{"compound": "calcium yttrium telluride (CaY₂Te₇)", "space_group": "Cmmm, no. 65", "method": "r2SCAN+rVV10", "calculated band gap [eV]": 0.00}
{"compound": "BaO₆PbSrTi", "space_group": "Pmm2, no. 25", "system": "(001) plane strained biaxially by +0.8%", "method": "r²SCAN", "calculated smallest direct gap [eV]": 2.112}
{"compound": "tantalum rhodium boride (Ta₄RhB₄)", "space_group": "Immm, no. 71", "method": "PBE", "density [g/cm³]": 13.70, "energy above competing phases [meV/atom]": 40, "cohesive energy [eV/atom]": 7.77, "states at Fermi level [per eV per atom]": 0.57}
{"compound": "V", "space_group": "Im-3m, no. 229", "system": "(001) plane strained biaxially by +0.5%", "method": "PBE", "resistivity times mean free path, ρλ (in the basal plane) [10⁻¹⁶ Ω m²]": 3.533, "resistivity times mean free path, ρλ (along c) [10⁻¹⁶ Ω m²]": 3.490, "energy relative to the unstrained cell [meV/atom]": 0.410, "mean in-plane stress, positive in tension [GPa]": 1.127}
{"compound": "intermetallic LuZn₃", "space_group": "P6₃/mmc, no. 194", "method": "r²SCAN", "formation energy [eV/atom]": -0.31}
{"compound": "intermetallic LuCo₅Pd₄", "space_group": "I4/mmm, no. 139", "system": "double counting: fixed, kelvin: 600", "method": "PBEsol+DMFT at 600 K with a fixed double counting, paramagnetic", "paramagnet's gap by DMFT [eV]": 0.0}
{"compound": "cesium cobalt iron oxide (Cs₃Co₂Fe₂O₈)", "space_group": "P1, no. 1", "method": "r2SCAN+U", "largest atomic moment [μB]": 3.59, "magnetisation [T]": 0.04, "lead of parallel spins over the best other order [meV per magnetic atom]": -465.6}
{"compound": "sodium barium antimonide (NaBaSb)", "space_group": "P-62m, no. 189", "method": "r2SCAN+rVV10", "volume [Å³/atom]": 34.9}
{"compound": "Li6AgBiO6", "space_group": "R-3m", "method": "r²SCAN", "volume [Å³/atom]": 10.4}
{"compound": "intermetallic CsAu₄Sn₃", "space_group": "P4/mmm, no. 123", "method": "PBE", "formation energy [eV/atom]": -0.17}
{"compound": "Hg(BF4)F", "space_group": "C2/c", "method": "r²SCAN", "formation energy [eV/atom]": -2.44}
{"compound": "antiperovskite CdNNi₃", "method": "PBEsol", "density of states within about 0.2 eV of the Fermi level [states/eV per atom]": 0.648, "Drude plasma energy (mean over directions) [eV]": 3.381, "resistivity times mean free path, ρλ (mean over directions) [10⁻¹⁶ Ω m²]": 14.05}
{"compound": "cesium magnesium manganese bromide (Cs₂MgMnBr₆)", "space_group": "Fm-3m, no. 225", "method": "r2SCAN+rVV10", "density [g/cm³]": 4.47, "energy above competing phases [meV/atom]": 30, "cohesive energy [eV/atom]": 3.31}
{"compound": "radium cobalt niobium oxide (Ra₂CoNbO₆)", "space_group": "I4/mmm, no. 139", "method": "r2SCAN+U", "formation energy [eV/atom]": -2.65}
{"compound": "lithium arsenide (Li₃As)", "space_group": "Pm-3m, no. 221", "system": "(111) facet, 4.5 Å thick", "method": "LDA", "surface ionization energy [eV]": 4.29}
{"compound": "ClLaTe", "space_group": "Pnma, no. 62", "method": "HSE06", "calculated band gap [eV]": 1.54}
{"compound": "nickel tungsten oxide (NiWO₄)", "space_group": "P2/c, no. 13", "system": "opposite spins on successive (001) layers", "method": "PBEsol", "largest spin moment on one atom [μB]": 1.454, "energy relative to the ferromagnetic start [meV per Ni atom]": -17.92, "observed": "NiWO4 (P2/c): ordered moment = 2.25 μB (for Ni, by neutron diffraction, on a single crystal)"}
{"compound": "gold chloride (AuCl)", "space_group": "Cmme, no. 67", "method": "r²SCAN", "volume [Å³/atom]": 26.3}
{"compound": "S₄Se₃Sn₄Te", "space_group": "P3m1, no. 156", "method": "PBE+D3(BJ)", "formation energy [eV/atom]": -0.41}
{"compound": "BrCN", "space_group": "Pmmn, no. 59", "method": "r2SCAN+D4", "lattice energy [kJ/mol]": 51.4}
{"compound": "rhombohedral MoS₂", "system": "2D slab, 2-layer-thick film", "method": "PBE+D3(BJ)", "cleavage energy [J/m2]": 0.55}
{"compound": "lutetium gold telluride (LuAuTe₂)", "space_group": "P-42₁m, no. 113", "method": "HSE06", "calculated band gap [eV]": 0.85}
{"compound": "Li3LuF6", "space_group": "C2", "method": "r2SCAN+rVV10", "static dielectric constant": 7.6}
{"compound": "wurtzite AsGa", "method": "PBEsol", "shear modulus (Hill average) [GPa]": 41.72, "Young's modulus (Hill average) [GPa]": 104.2, "elastic constant C11 [GPa]": 129.8, "elastic constant C12 [GPa]": 46.39, "elastic constant C13 [GPa]": 29.26, "observed": "AsGa (phase not stated): shear modulus = 46.6 GPa (isotropic average); AsGa (zincblende, F-43m): Young's modulus = 120 GPa"}
{"compound": "CH₁₀O₄N₂S₂", "space_group": "P1, no. 1", "system": "spin-paired calculation", "method": "r2SCAN+D4", "density [g/cm³]": 1.68}
{"compound": "cubic antiperovskite Ca₃NSb", "system": "(111) plane strained biaxially by -2%", "method": "PBEsol", "calculated band gap [eV]": 0.22}
{"compound": "indium aluminum telluride (InAlTe₃)", "space_group": "P6₁, no. 169", "method": "r²SCAN", "volume [Å³/atom]": 34.7}
{"compound": "rock-salt MgS", "space_group": "Fm-3m, no. 225", "method": "revTPSS", "hole mass (harmonic mean over directions) [m_e]": 0.501}
{"compound": "GeS₂", "space_group": "P4₂/nmc, no. 137", "method": "rev-vdW-DF2", "exfoliation energy [meV/Å²]": 18.7}
{"compound": "bcc Nb", "system": "at p = 8 GPa", "method": "PBEsol", "lattice constant a [Å]": 3.227, "density [g/cm³]": 9.179, "mean distance to the nearest neighbour [Å]": 2.795, "shortest distance from Nb to its first shell of neighbours [Å]": 2.795, "longest distance from Nb to its first shell of neighbours [Å]": 2.795, "change in volume [%]": -3.910, "observed": "Nb (bc cubic, Im-3m) at ambient pressure: density = 8.57 g/cm³ (293 K); Nb (cubic, Im-3m) at ambient pressure: a = 3.301 Å"}
{"compound": "SrCaV2O6", "space_group": "Fm-3m", "method": "r²SCAN", "shear modulus [GPa]": 114, "Young's modulus [GPa]": 288}
{"compound": "Ca3MnCr2O8", "space_group": "P21", "method": "r²SCAN", "largest spin moment on one atom [μB]": 3.060}